Q: What does HISS give for RhNaSe₂ (R3̄m)?
A: The calculated band gap is 1.97 eV.

Q: What does HSEsol give for CuSrAsF (P4/nmm)?
A: The calculated band gap is 0.00 eV.

Q: What does r²SCAN give for K₂InSi₄O₁₁H (P2₁/m)?
A: The calculated band gap is 4.93 eV.

Task: estimate the SCAN result for InCuNi₂ (P4/mmm).
Answer: calculated band gap 0.00 eV

Q: What does GW (G₀W₀@r2SCAN) give for antipolar orthorhombic ZrO₂?
A: The calculated band gap is 5.52 eV.
Experiment gives ZrO2 (phase not stated) a band gap of 5.8 eV (indirect).

Q: What does HSE give for Al₂GaTe₃ (C2/m)?
A: The calculated band gap is 1.99 eV.

Q: What does HSE give for orthorhombic CuSrO₂ (+2% axial strain along [010] at fixed cross-section) (remark: doubtful)?
A: The calculated band gap is 0.43 eV.
Measurements on CuSrO2 (Cmcm) find an optical gap of 1.42 eV (roughly, for light polarised along the Cu–O chains, at 300 K, by optical absorption and photoreflectance, on a single crystal).

Q: What does HSE give for Zn3(AsO4)2 (P21/c)?
A: The calculated band gap is 4.16 eV.

Q: What does r²SCAN give for Lu2MgS4 (Fd-3m)?
A: The calculated band gap is 2.33 eV.

Q: What does r2SCAN+rVV10 give for SnBa₂Te₃ (P3̄m1)?
A: The calculated band gap is 1.64 eV.

Q: What does HSE give for chalcopyrite CuBSe₂ (I4̄2d)?
A: The calculated band gap is 2.38 eV.

Q: What does HSE give for Ag₂CuC₃N₃S₃ (Cm) (+3.6% equibiaxial strain in (001), other strain components zero)?
A: The calculated band gap is 3.20 eV.

Task: estimate the HSE result for MgCdSe2 (P-4m2).
Answer: calculated band gap 2.45 eV

Q: What does vdW-DF3-opt1 give for WZr₄Ge₃ (I4/mcm)?
A: The calculated band gap is 0.00 eV.

Q: What does DD-RSH-CAM give for Fr2AsOCl3F2 (Cm)?
A: The calculated band gap is 6.26 eV.

Q: What does HSE06+D3 give for H₅NCl₂ (Imm2) (+1.8% [010]/[001] shear strain)?
A: The calculated band gap is 6.80 eV.

Q: What does HSE give for SrBaNCl (112̄0) (R3m) (d_slab = 15.7 Å)?
A: The calculated band gap is 1.74 eV.

Task: estimate the r²SCAN result for V₂TaHf₃ (P4mm).
Answer: calculated band gap 0.00 eV

Q: What does r²SCAN give for Al5Ga3P6Sb2 (Cm)?
A: The calculated band gap is 0.76 eV.

Q: What does r²SCAN give for Ni₃Sb₂Se₂ (C2/m)?
A: The calculated band gap is 0.00 eV.

Task: estimate the HSE result for ordered In₀.₅Al₀.₂₅Ga₀.₂₅As₀.₅Sb₀.₅ (Pm) (ε_biax = -1.5% in the (001) plane).
Answer: calculated band gap 0.54 eV

Task: estimate the HSE result for the (001) surface of Na2Li2IrO4 (C2/m) (12.0 Å film) (remark: doubtful: a missing or small moment may come from starting with too little spin, or none).
Answer: calculated band gap 0.00 eV

Q: What does MN12-SX give for ordered In₀.₂₅Al₀.₇₅P₀.₅Sb₀.₂₅As₀.₂₅ (Cm)?
A: The calculated band gap is 1.38 eV.

Q: What does r2SCAN+rVV10 give for ordered GeI₁.₂₅Br₀.₇₅ (Cm)?
A: The calculated band gap is 2.14 eV.

Task: estimate the HSE result for ReNa₂K₃O₆ (C2/m).
Answer: calculated band gap 3.68 eV

Q: What does HSE give for Tc₂CoBa₃O₉ (C2/m)?
A: The calculated band gap is 1.21 eV.

Task: estimate the rMGGAC result for Ga₅NP₄ (Imm2).
Answer: calculated band gap 1.19 eV

Q: What does HSE give for SnZnRbCs (Ama2)?
A: The calculated band gap is 1.02 eV.

Task: estimate the HSE result for ordered GaSb₀.₇₅As₀.₂₅ (Pmn2₁).
Answer: calculated band gap 0.85 eV
Measurements on GaSb0.75As0.25 (alloy, F-43m) find a band gap of 0.68 eV (polycrystal, 300 K, optical).